DFT results

* rock-salt TlCl: MS2 atomic volume 32.8 Å^3/atom [observed: TlCl (Pm-3m): volume = 29.68 Å³/atom (diffraction)]
* monoclinic CoZr$_{2}$Si$_{2}$ [C2/m], +0.8% uniaxial strain parallel to [010]: HISS atomic volume 15.6 Å^3/atom
* tetragonal Ta$_{2}$Si [I4/mcm]: DFT-r2SCAN atomic volume 16.0 Å^3/atom
* Er3CuGeS7 [P63]: r2SCAN+rVV10 atomic volume 19.7 Å^3/atom